First-principles data

With rev-vdW-DF2, we obtain for monoclinic Y4AsSbBi2 in P2/m a density of states within about 0.2 eV of the Fermi level of 0.150 states/eV per atom.

With r²SCAN+rVV10, we obtain for Sb-121 Moessbauer spectrometry of rhombohedral Sb2Po2Se in R-3m an isomer shift against InSb (Sb) of -6.16 mm/s, a quadrupole coupling (Sb) of 0.12 mm/s, a field gradient Vzz (Sb) of -0.28 ×10²¹ V/m² and a field gradient's asymmetry (Sb) of 0.00.

Calculations on Sr2GaSi in P21/m with r2SCAN meta-GGA yield a formation energy of -0.53 eV per atom.

Calculations on Heusler Ru2HfSn in Fm-3m with SCAN yield a formation energy of -0.72 eV per atom.

Calculations on glassy Si0.52Ta0.31Y0.17O2.07 with HSE06 hybrid DFT (remark: a learned potential made the glass) yield a computed gap with tail states of 5.230 eV.

With r2SCAN meta-GGA, we obtain for clinoenstatite-type magnesium metagermanate a formation energy of -2.35 eV per atom. Experiment gives MgGeO3 (phase not stated) a formation enthalpy of -1208.3 kJ/mol (298 K).

With r²SCAN+U, we obtain for monoclinic Y2Cr2O7 in C2/m an electron density of states mass of 8.6 m_e, an effective density of conduction states at 300 K of 6.4e+20 per cm³, a distance to the next conduction band of its spin of 0.01 eV, a hole mass of 14 m_e, a hole density of states mass of 12 m_e and an effective density of valence states at 300 K of 1e+21 per cm³.

Calculations on Cd substituting for Ge in chalcopyrite ZnGeP2 in I-42d (25% Cd) with HSE06 hybrid DFT yield a computed widest gap near the Fermi level of 1.143 eV and a computed gap between filled and empty levels of 0.000 eV. In experiments on undoped ZnGeP2 (I-42d), the band gap is 2.05 eV (experimental pseudodirect gap quoted from Landolt-Börnstein).

Calculations on the (001) surface of Sc6MgIn in P4/mmm (ending in ScIn over 2 Sc) with r2SCAN meta-GGA yield a work function of 3.32 eV.

Calculations on free holes in 3R-molybdenum(IV) sulfide in R3m with PBEsol on HSE06 bands (remark: The mobility isn't shown to be converged with the carriers' mesh of wavevectors) yield a drift mobility at 300 K of 340 cm²/(V s), a weighted mobility at 300 K of 200 cm²/(V s), a diffusion coefficient at 300 K of 8.8 cm²/s, a momentum relaxation time at 300 K of 140 fs, a conductivity mass at 300 K of 0.71 m_e and a density of states mass of all valleys at 300 K of 0.70 m_e.

With r2SCAN meta-GGA, we obtain for monoclinic MgH2F6 in C2/c a computed least direct gap of 4.55 eV.

Calculations on rhombohedral La8GeSe4S3 in R-3m with r²SCAN+rVV10 yield an interband ε2 (3 eV) of 4.0 and an interband ε2 (5 eV) of 6.5.

With r²SCAN+rVV10, we obtain for monoclinic BaSnS2 in P21/c (remark: without LO-TO splitting) a highest zone-center phonon of 291 cm⁻¹.

With r2SCAN meta-GGA, we obtain for cubic CrPSe in P213 an other spins edge below the valence band top of 0.17 eV and an other spins edge above the conduction band bottom of 0.18 eV.

Calculations on cattierite (cobalt disulphide) with DFT (PBE) yield a bulk modulus of 118 GPa. When it is measured, the bulk modulus is 118.3 GPa (cattierite, single crystal, linear P-V fit to 3.6 GPa, static compression).

With r2SCAN meta-GGA, we obtain for cubic MgZnSi in F-43m a states at the Fermi level per eV per atom of its element (Zn 3d) of 0.006 and a states at the Fermi level per eV per atom of its element (Si 3p) of 0.13.

Calculations on glassy Ge19S34Te47 with r²SCAN+rVV10 (remark: a learned potential made the glass; this method failed its lab check; its conductivities tend to be low) yield a Allen-Feldman thermal conductivity at 300 K of 0.127 W/(m K) and a thermal diffusivity at 300 K of 0.105 mm²/s.

With r2SCAN meta-GGA, we obtain for trigonal Ta3Mn8Si in P3m1 a computed band gap with spin-orbit coupling of 0.00 eV.

Calculations on a fluorine substitutional on oxygen in monoclinic YMo2SbO9 in C2/c (8f site, fractional coordinates 0.08, 0.01, 0.9) with r²SCAN with HSE06 band edges yield a unpaired electrons (charge +1) of 0.00, a unpaired electrons (charge 0) of 1 and a unpaired electrons (charge -1) of 0.00.

Calculations on tetragonal LiCd2InTe4 in I-42m with optB88-vdW yield a hole mass (harmonic mean over directions) of 0.234 m_e, a shear modulus (Hill average) of 12.32 GPa, a Young's modulus (Hill average) of 32.66 GPa, an elastic constant C11 of 40.49 GPa, an elastic constant C12 of 25.33 GPa and an elastic constant C13 of 26.49 GPa.

Calculations on KBaMoF6 in P-31c with r²SCAN+U yield a distance to the next valence band of its spin of 0.00 eV and a distance to the valence top of the other spin of 2.87 eV.

Calculations on monoclinic BiTaS4 in P2/m with r²SCAN+D3(BJ) yield a density of 6.129 g/cm³, a mean distance to the nearest neighbour of 2.503 Å, a lattice constant a of 5.737 Å, a lattice constant b of 3.646 Å, a lattice constant c of 6.717 Å and a β of the conventional cell of 92.30 °.

Calculations on the monoclinic Sc6GeTe5 (010) surface in C2/m (Te termination above Te and 2 Sc) with r2SCAN meta-GGA yield an outer atoms move out from slab middle (Te) of 0.08 Å.

Calculations on tetragonal Ba5Au2In in I4/mcm with r2SCAN meta-GGA yield a resistivity times mean free path along worst axis of 55.9 ×10⁻¹⁶ Ω m² and a spin polarisation of current of -7 %.